Computed values

NbAg3Se4 (P-43m) by PET-MAD-S 1.6+D3(BJ) (machine-learned potential) → bulk elastic modulus 20 GPa
FeCo (P-3m1) by GGA-PBEsol → bulk elastic modulus 225 GPa; vs measured: FeCo (Pm-3m): bulk modulus 188 GPa (300 K)
Gd3(BO3)S3 (P-1) by r²SCAN → bulk elastic modulus 98 GPa
ZnPd6V (P4/mmm) by r²SCAN → bulk elastic modulus 179 GPa
pyrite-type manganese disulphide by r²SCAN+rVV10 → bulk elastic modulus 68 GPa; vs measured: bulk modulus 65.9 GPa (pyrite, powder, 300 K, synchrotron XRD in diamond anvil cell)
Au2TiHf (P4mm) by MACE-MPA-0 (machine-learned potential) → bulk elastic modulus 168 GPa
Au3BO4 (C2) by r²SCAN → bulk elastic modulus 96 GPa
Mo2ScO7F (P2/c) by r²SCAN → bulk elastic modulus 115 GPa
CaPdBN (P4/nmm) by r²SCAN → bulk elastic modulus 128 GPa
Zn3MoN4 (Pmn21) by r²SCAN+rVV10 → bulk elastic modulus 165 GPa
Zr2HfN2 (R-3m) by r²SCAN → bulk elastic modulus 203 GPa
HfNbAl2 (I4/mmm) by r²SCAN → bulk elastic modulus 136 GPa
Zr4N3 (C2/m) by r²SCAN → bulk elastic modulus 210 GPa
GaCu11Y (C2/m) by r²SCAN → bulk elastic modulus 136 GPa
B1 ytterbium monoarsenide by OFR2 → bulk elastic modulus 66 GPa; vs measured: bulk modulus 85 GPa (295 K, synchrotron powder X-ray diffraction under pressure)
Cs2MgCdBr6 (Fm-3m) by PET-MAD-S 1.6 (machine-learned potential) → bulk elastic modulus 27 GPa